Li2TeS3 (P21/c) was studied in HSE06, where its computed Eg equals 1.89 eV. Experimentally, it has an optical gap of 1.95 eV (at an unstated temperature, from the optical absorption spectrum).

Within r²SCAN, MgSiF6 (R-3) (gap: HSE06, wavelength: 157, thickness: 500) is found to have a computed Kane energy EP of the lowest direct interband transition of 0.00 eV.